{"formula": "cubic CsLiMoO4", "case": "valence-band holes", "xc": "HSE06 with spin–orbit coupling", "Seebeck coefficient at 900 K (doping 1e+18 per cm³) [μV/K]": 882, "Seebeck coefficient at 900 K (doping 1e+19 per cm³) [μV/K]": 684, "Seebeck coefficient at 900 K (doping 1e+20 per cm³) [μV/K]": 486, "Seebeck coefficient at 900 K (doping 1e+21 per cm³) [μV/K]": 286}
{"formula": "Pt5Cu7", "sg": "C222", "xc": "DFT-r2SCAN", "electrons per atom (filled shells, Pt 5d)": 9.1, "band centre from the Fermi level (filled shells, Pt 5d) [eV]": -3.52, "electrons per atom (filled shells, Cu 3d)": 9.8, "band centre from the Fermi level (filled shells, Cu 3d) [eV]": -2.57}
{"formula": "Rb3MgH5", "sg": "I4/mcm", "xc": "r²SCAN+rVV10", "volume [Å³ per atom]": 20.6, "measured": "Rb3MgH5 (P4/ncc): volume 22.23 Å³/atom (diffraction)"}
{"formula": "Ba3Fe2PtO9", "sg": "P6_3mc", "case": "T = 300 K", "xc": "r²SCAN+U", "cubic forces at classical thermal displacements percent of harmonic": 17, "four phonon percent of heat carrying phonons scattering": 10, "tunnelling percent of conductivity": 17}